DFT results

[r2SCAN meta-GGA] Li4Sr3P4 [Immm]: field gradient Vzz (Li) = 0.073 ×10²¹ V/m², field gradient's asymmetry (Li) = 0.63, quadrupole coupling size (Li) = 0.071 MHz, highest NQR line (Li) = 0.038 MHz
[HSE06 hybrid DFT] K₂SrZn₂O₄ [C2/m]: calculated least direct gap = 3.56 eV, calculated band gap with spin-orbit coupling = 3.52 eV
[r2SCAN meta-GGA] Sr₂Pd₅P₂ [P4/mmm]: nearest neighbours (P–P) = 2.28 Å, nearest neighbours (Pd–P) = 2.43 Å, nearest neighbours (Sr–Pd) = 3.02 Å
[HSE06 hybrid DFT] erbium orthotantalate (ErTaO₄) [P2/c] (remark: 4f levels left out): calculated least direct gap = 6.14 eV
[r2SCAN+U] Mg₂VF₆ [P4₂/mnm], for T = 600 K: cubic forces at classical thermal displacements percent of harmonic = 27, four phonon percent of heat carrying phonons scattering = 16, tunnelling percent of conductivity = 14
[r2SCAN meta-GGA] Hf₂NiSi₂ [C2/m]: permittivity at 633 nm (ε1) = 5.9, permittivity at 633 nm (ε2) = 21
[r2SCAN+rVV10] barium zirconium trisulfide (BaZrS₃) [C2/m]: calculated least direct gap = 0.45 eV; vs lab value: BaZrS3 (distorted perovskite, Pnma): band gap 1.81 eV (ceramic, 300 K, photoluminescence)
[DFT (PBEsol)] Mg2ZrSnN4 [P2/m]: energy of formation = -0.91 eV/atom
[r2SCAN+rVV10] SbAs₂P [R3m]: plasma frequency = 2.19 eV, rms Fermi velocity = 7.15 ×10⁵ m/s, resistivity times mean free path = 76.3 ×10⁻¹⁶ Ω m², lowest plasma frequency = 2.13 eV, highest plasma frequency = 2.29 eV, resistivity times mean free path along best axis = 67.9 ×10⁻¹⁶ Ω m²
[r2SCAN meta-GGA] La₂AlGe₃ [Imm2]: plasma frequency = 3.57 eV, rms Fermi velocity = 5.51 ×10⁵ m/s, resistivity times mean free path = 22.6 ×10⁻¹⁶ Ω m², lowest plasma frequency = 3.00 eV, highest plasma frequency = 4.17 eV, resistivity times mean free path along best axis = 17.1 ×10⁻¹⁶ Ω m²
[r2SCAN meta-GGA] WFe2 [Fd-3m] (remark: without LO-TO splitting): top optical phonon = 452 cm-1
[r2SCAN meta-GGA] Mg₃AuZn₈ [R3m]: shear modulus = 40.5 GPa, Young's modulus = 105 GPa, Poisson ratio = 0.29, density = 7.03 g/cm³, hydrostatic bulk modulus = 85.3 GPa, universal anisotropy index = 0.51
[r2SCAN meta-GGA] lithium orthotitanate (Li₄TiO₄) [Cmcm], for T = 600 K: lattice thermal conductivity within one 100 nm grain (a) = 4.2 W/(m K), lattice thermal conductivity within one 100 nm grain (b) = 3.5 W/(m K), lattice thermal conductivity within one 100 nm grain (c) = 4.7 W/(m K)
[r2SCAN meta-GGA] rhombohedral trinickel carbide (011̄2) surface, terminated by Ni over C: work function = 4.85 eV
[r2SCAN meta-GGA] Ca3Au2Sn [P4/mmm]: interband ε2 (0.5 eV) = 48, interband ε2 (0.75 eV) = 20, interband ε2 (1 eV) = 11, interband ε2 (1.25 eV) = 14, interband ε2 (1.5 eV) = 16, interband ε2 (2 eV) = 8.1
[r2SCAN meta-GGA] PdCu₆Ag [P4/mmm] (remark: metallic, and in good metals electrons carry most of the heat): bulk over shear modulus = 2.78, longitudinal sound speed = 4.85 km/s, transverse sound speed = 2.39 km/s, mean sound speed = 2.69 km/s, Debye temperature = 343 K, minimum lattice thermal conductivity = 0.99 W/(m K)
[r2SCAN with HSE06 band edges] magnesium disulfate (MgS₂O₇) [P1̄], vacancy on the Mg sublattice, 1a site, fractional coordinates 0, 0, 0, growth limit where the defect forms most readily (remark: further charges may be stable): formation energy with Fermi level at valence band top (charge -1) = 4.39 eV, formation energy with Fermi level at valence band top (charge -2) = 7.54 eV
[r2SCAN+U] NiBO₂ [I4̄2d]: largest atomic moment = 0.93 μB, magnetisation = 0.37 T, lead of parallel spins over the best other order = 3 meV per magnetic atom
[HSE06 + spin-orbit coupling] GaAlSbAs [R3m], conduction electrons: Seebeck coefficient at 300 K (doping 1e+18 per cm³) = -113 μV/K, Seebeck coefficient at 300 K (doping 1e+19 per cm³) = -49 μV/K
[PBEsol+DMFT at 600 K with a fixed double counting] manganese disilicide (MnSi₂) [Cmce], double counting: fixed, bands: pbesol, kelvin: 600: magnetic ions' share of the states at the poorer edge of the gap by DMFT, taken as 0 if there is no gap or a wide band sets it = 0.00 %, mean lasting moment of the Mn atoms by DMFT = 0.95 μB
[r2SCAN meta-GGA] SrCa₂PbSe₄ [P4/mmm]: net moment = 0.00 μB/atom
[r2SCAN+rVV10] PbO [Pmn21]: mean phonon frequency (Pb) = 88 cm-1, mean phonon frequency (O) = 321 cm-1
[r2SCAN meta-GGA] HfPd₉Bi₂ [P4/mmm]: volume = 16.8 Å³/atom
[r2SCAN meta-GGA] SrPdZn₂Sn [Imm2]: unscreened plasma energy of free electrons = 4.86 eV, least unscreened plasma energy over polarisations = 4.65 eV, lowest plasmon = 11.48 eV, plasmonic quality −ε1/ε2 at 633 nm = 0.21, sunlight absorbed by an opaque piece = 38 %, daylight through a 10 nm film = 25 %